Calculated properties

Within r2SCAN+rVV10, NaGeNbO5 [Cc, no. 9] is found to have a volume of 12.7 Å³/atom. When NaGeNbO5 (P21/c) is measured, the volume is 12.87 Å³/atom (diffraction).
Si: the Si(001) surface with 1 B and 3 Ge added, and 1 Si removed, structure 051fba was studied in PBEsol, where its energy from the start equals -2.19 eV.